Reported measurements

- K3Sb (hexagonal, P63/mmc, Z = 2): cell volume V (experimental) 338 Å³
- Cs2PdCl4 (Cmcm, Z = 4, diffraction): cell volume V (experimental) 1030 Å³
- CaCoAsHO5 (P212121, 36 atoms per cell, 273 K, diffraction): cell volume V (experimental) 399 Å³
- TmHSO5 (P21/c, 64 atoms per cell, 100 K, diffraction): cell volume V (experimental) 686 Å³